First-principles data

crystal & symmetry & system & theory & remark & result & lab value \\
\hline
rock-salt SrO & Fm-3m & - & r2SCAN0 & - & unit-cell parameter a 5.137 Å & a = 5.16 Å (cubic) \\
BaLaN4 & C2 & - & DFT (r2SCAN) & - & EFG Vzz (Ba) 5.60 ×10²¹ V/m²; (Vxx − Vyy)/Vzz at the Ba site 0.07; magnitude of the Ba quadrupole coupling constant 32.0 MHz; highest pure quadrupole resonance frequency of barium 16.0 MHz; EFG Vzz (La) 9.44 ×10²¹ V/m²; (Vxx − Vyy)/Vzz at the La site 0.28 & - \\
TiCN2 & R-3m & double counting: fixed, bands: pbesol, kelvin: 600 & PBEsol+DMFT at 600 K with a fixed double counting, paramagnetic & - & paramagnetic DMFT band gap 0.0 eV; DMFT mass renormalization 1.61; Sommerfeld parameter γ per f.u. in dynamical mean-field theory (DMFT) 5.3 mJ/(mol K²); largest long-time local moment (z component, paramagnetic DMFT) 0.47 μ_B; max. local √⟨m_z²⟩ (DMFT) 1.64 μ_B & - \\
ilmenite-type MnGeO3 & - & (0001) surface plane, Mn termination above 3 O, from the bulk band edges & hybrid DFT (HSE06) & - & conduction band minimum below the vacuum level 1.48 eV & - \\
Fe3F8·2H2O & P-1 & - & r2SCAN+U & - & vib. free energy (50 K) 115 meV atom⁻¹; vib. free energy (100 K) 114 meV atom⁻¹; vib. free energy (200 K) 104 meV atom⁻¹; vib. free energy (298 K) 87 meV atom⁻¹; vib. free energy (600 K) 1 meV atom⁻¹; vib. free energy (1000 K) -163 meV atom⁻¹ & - \\
CaY2Ag6 & P6/mmm & neutral Y antisite on the Ag site, 27-atom cell, from the pure elements & vdW-DF-cx & doubtful: it includes the strain energy of another functional's geometry & E_f 0.71 eV & - \\
Na2MoO2F4 & P21/c & - & DFT (r2SCAN) & - & single-crystal elastic constant C46 -1.2 GPa & - \\
wurtzite AlN & P63mc & - & DFT (r2SCAN) & - & valence band edge slope dE_v/dT at 300 K with fixed lattice parameters 0.19 meV/K; VBM ZPR (fixed lattice) 206 meV; phonon-induced shift of the valence band top at T = 300 K in a fixed cell 234 meV & - \\
Rb3UPu3S8 & R-3m & - & r2SCAN+rVV10 & - & EFG Vzz (Rb) -5.48 ×10²¹ V/m²; (Vxx − Vyy)/Vzz at the Rb site 0.35; magnitude of the Rb quadrupole coupling constant 17.7 MHz; highest pure quadrupole resonance frequency of rubidium 9.02 MHz & - \\
Ti5CN4 & R-3m & - & r2SCAN with the coupling to phonons & - & γ (r2SCAN, with SOC correction if any) 14.64 mJ/(mol K²) & - \\
CsVS2 & C2/c & - & r2SCAN+rVV10 shifted to the HSE06 gap & - & zero-frequency electronic refractive index 2.25; high-frequency dielectric constant ε∞ 5.07; real part of the complex refractive index at 589 nm 2.45; optical anisotropy Δn in the long-wavelength limit 0.578; birefringence at 589 nm 0.717; optical absorption edge at 1 μm⁻¹ (direct transitions only) 1.80 eV & - \\
Li2P2S6 & C2/m & electrons & HSE06+SOC & - & thermoelectric power (TEP) at 600 K with doping of 1e+18 per cubic centimetre -666 uV/K; thermoelectric power (TEP) at 600 K with doping of 1e+19 per cubic centimetre -468 uV/K; thermoelectric power (TEP) at 600 K with doping of 1e+20 per cubic centimetre -273 uV/K; thermoelectric power (TEP) at 600 K with doping of 1e+21 per cubic centimetre -110 uV/K & - \\
WAs2O8 & C2/m & - & r2SCAN+rVV10 shifted to the HSE06 gap & - & n(589 nm) at 4° from c 1.90; refractive index along the b axis at 589 nm 1.96; refractive index at 589 nm for light polarized almost perpendicular to the bc plane 2.04 & - \\
Li2RaGeTe2Se2 & Fmm2 & - & MS0 & - & theoretical energy band gap 1.44 eV & - \\
Ba3CdSn2O8 & Pm & - & r2SCAN+D3(BJ) & - & electron effective mass 0.36 m_0 & - \\
Ce2IrIn8 & P4/mmm & (113) surface plane, 2 In termination above CeIn & DFT (r2SCAN) & - & surface energy σ 0.91 J m-2 & - \\
Mn2FeGe3 & Cmmm & - & PET-OMat-S (machine-learned potential) & - & Hill shear modulus 87.70 GPa; E_VRH 216.1 GPa; polycrystalline Poisson's ratio ν (Hill average) 0.232; polycrystalline longitudinal sound velocity 5.933 km/s; polycrystalline transverse sound velocity 3.505 km/s; elastic-constant Debye temperature TD 470.1 K & - \\
Pd2Ag2Al & I4/mmm & (001) surface & RPA, on RPBE's structures & - & adsorption energy of OH in the random phase approximation 0.40 eV; RPA adsorption energy of O 1.96 eV; E_ads(O) − E_ads(OH) (RPA) 1.56 eV & - \\
amorphous Ge35Si26Se39 & - & - & DFT (r2SCAN) & a learned potential made the glass & static relative permittivity εr 13.868 & - \\
Al2SiO & I-42d & holes & r2SCAN+SOC & The undoped crystal's own electrons and holes change the coefficient by 10 μV/K or more up to 10²⁰ per cm³ at 300 K, up to 10²¹ at 600 K and up to 10²¹ at 900 K, and the second set's often at heavier doping and lower temperature too. Those values hang on the overlap, and on giving electrons and holes the same relaxation time. r2SCAN can close a real gap. HSE06 gives these bands no gap & thermoelectric power (TEP) at 900 K with doping of 1e+18 per cubic centimetre 27 uV/K; thermoelectric power (TEP) at 900 K with doping of 1e+19 per cubic centimetre 29 uV/K; thermoelectric power (TEP) at 900 K with doping of 1e+20 per cubic centimetre 38 uV/K; thermoelectric power (TEP) at 900 K with doping of 1e+21 per cubic centimetre 65 uV/K & - \\
tetragonal NbIr(110) on a cubic ZnSe2(100) substrate & - & - & r2SCAN+rVV10 & this method failed a lab check: work of separation & separation work 3.13 J m-2 & - \\
B1 YN & - & - & r2SCAN+rVV10 & - & cell volume per atom 14.6 A^3/atom & volume = 14.50 Å³/atom (diffraction) \\
NaNpCO5 & Pmn21 & neutral vacancy on the O sublattice (site 4 of 4), 32-atom cell & LDA+U & - & net magnetic moment of the simulation cell (spin only) 8 μ_B; highest spin moment of any atom 1.538 μ_B & - \\
V2CrGa & P42/mmc & - & hybrid DFT (HSE06) & - & theoretical energy band gap 0.00 eV & - \\